Measurements on Mn3Si (Fm-3m, 16 atoms per cell, diffraction) yield a unit-cell volume of 186.7 Å³.
Measurements on Hg2Te2O7 (Aea2, 176 atoms per cell, diffraction) yield a unit-cell volume of 2386 Å³.
Measurements on NbRu (P4/mmm, 2 atoms per cell, diffraction) yield a unit-cell volume of 30.42 Å³.
Measurements on C12H12F4O8Zn (P-1, Z = 1, 296 K, diffraction) yield a unit-cell volume of 373.4 Å³.
By experiment, one obtains for CuScS2 (trigonal, P3m1, 4 atoms per cell, single crystal) a unit-cell volume of 73.6 Å³.
By experiment, one obtains for AlMn3C (E2_1, Pm-3m, Z = 1) a unit-cell volume of 58.06 Å³.
By experiment, one obtains for Rb2MnF6 (cubic, Fm-3m, 36 atoms per cell, form listed for 70-100 C, X-ray powder diffraction) a unit-cell volume of 592.7 Å³.
Measurements on ZrTe (P63/mmc, 4 atoms per cell, diffraction) yield a unit-cell volume of 89.95 Å³.
By experiment, one obtains for LiInTe2 (chalcopyrite, I-42d, 16 atoms per cell) a unit-cell volume of 514.8 Å³.
Measurements on Ba5Si8O21 (C2/c, Z = 4, diffraction) yield a unit-cell volume of 2110 Å³.
By experiment, one obtains for TiTe2 (CdI2 type, P-3m1, Z = 1) a unit-cell volume of 80.24 Å³.
By experiment, one obtains for Al3Zr (I4/mmm, Z = 4) a unit-cell volume of 276.4 Å³.
Measurements on CsCdPO4 (P21, Z = 4, 100 K, diffraction) yield a unit-cell volume of 483.6 Å³.
By experiment, one obtains for UTlF5 (P21/c, Z = 8, diffraction) a unit-cell volume of 922.6 Å³.
Measurements on Ba9Au2O12 (Pnma, 92 atoms per cell, diffraction) yield a unit-cell volume of 1726 Å³.
By experiment, one obtains for Cs2PuCl6 (K2GeF6 type, P-3m1, Z = 1, powder) a unit-cell volume of 288.3 Å³.